DFT results

| Compound | Symmetry | Case | Functional | Result | observed |
|---|---|---|---|---|---|
| cubic ZrMgF6 | - | - | r2SCAN meta-GGA | calculated least direct gap 7.58 eV | - |
| rhombohedral YKO2 | R-3m | - | r2SCAN+rVV10 | shear modulus 56.8 GPa; Young's modulus 141 GPa | - |
| LiAgIn2Te4 | P2221 | - | r2SCAN meta-GGA | density 5.26 g/cm³; energy above competing phases 0 meV/atom; cohesive energy 2.87 eV/atom | - |
| rhombohedral CaAl2O7B2 | R-3c | - | HSE06 hybrid DFT | volume 13.1 Å³ per atom | - |
| Sc3Pt2 | R-3 | - | r2SCAN meta-GGA | calculated band gap 0.00 eV | - |
| stibiotantalite (TaSbO4) | - | start: r²SCAN | GW (G0W0 from r2SCAN) | calculated band gap 4.70 eV | band gap = 3.7 eV (powder, diffuse reflectance) |
| hexagonal CuMg4Yb | P-62m | - | r2SCAN meta-GGA | net moment 0.00 μB per atom | - |
| orthorhombic GaCu2Ca2 | Immm | - | r2SCAN meta-GGA | density 4.49 g/cm³; energy above competing phases -7 meV/atom; cohesive energy 3.26 eV/atom; states at Fermi level 0.42 per eV per atom | - |
| HfZrO4 | P21 | - | r2SCAN meta-GGA | density 7.92 g/cm³; energy above competing phases 0 meV/atom; cohesive energy 7.67 eV/atom | - |
| hcp Mg | P63/mmc | +3% biaxial strain in the (0001) plane | DFT (PBEsol) | resistivity at 300 K 4.5 μΩ cm | unstrained Mg (P63/mmc): resistivity = 4.5 μΩ cm (298 K, 99.8% Mg) |
| monoclinic W2O5Cl2 | C2/m | - | HISS | calculated band gap by HISS 3.74 eV; calculated excess of the least direct gap over the band gap by HISS 0.13 eV | - |
| monoclinic TaAl2Zn2N5 | P21 | - | r2SCAN meta-GGA | density 6.21 g/cm³; energy above competing phases 1 meV/atom; cohesive energy 5.27 eV/atom | - |
| La2O2(SO4) | I-42m | - | r2SCAN+D4 | calculated least direct gap 5.52 eV | La2O2(SO4) (monoclinic, C2/c): band gap = 5.3 eV |
| zinc-blende GaP | F-43m | -0.5% biaxial strain in the (001) plane | DFT (PBEsol) | bulk modulus 87 GPa | unstrained GaP (F-43m): bulk modulus = 89.3 GPa |
| hexagonal AlPdO2 | P63/mmc | - | r2SCAN meta-GGA | energy of formation -2.23 eV per atom | - |
| β-cristobalite SiO2 | I-42d | -1.5% (001) biaxial strain | non-SCC DFTB (tight binding) | energy relative to the unstrained cell 0.756 meV/atom; mean in-plane stress, positive in tension -0.574 GPa | - |
| cubic Pt2Sc | Fd-3m | - | PET-OMAD-S (machine-learned potential) | lowest optical phonon at the zone centre (negative if imaginary) -56.53 cm⁻¹ | - |
| 2H-SnS2 | P-3m1 | freestanding sheet, thickness of 4 layers | PBE+D3 | cleavage energy 0.34 J/m² | - |
| NaCl-type CaTe | - | +1% (001) biaxial strain | PET-OMat-S (machine-learned potential) | energy relative to the unstrained cell 1.812 meV/atom; mean in-plane stress, positive in tension 0.862 GPa | - |
| ZrPtGe | F-43m | -3% uniaxial strain along [110], other dimensions held | DFT (PBEsol) | energy relative to the unstrained cell 14.57 meV/atom; uniaxial stress, positive in tension -8.113 GPa | - |
| monoclinic BiSb3Se6 | Cm | freestanding sheet, thickness of 2 layers | MACE-MPA-0+D3(BJ) (machine-learned potential) | cleavage energy 0.36 J/m² | - |
| GaAlP2 | P-4m2 | -2.4% biaxial strain in the (100) plane, other dimensions held | DFT-LDA | mean electron mass 0.32 electron masses | - |
| tetragonal TaO2F | P4/mmm | - | r2SCAN meta-GGA | net moment 0.00 μB per atom | - |
| hexagonal Co3VTa3 | P6/mmm | - | r2SCAN meta-GGA | volume 13.6 Å³ per atom | - |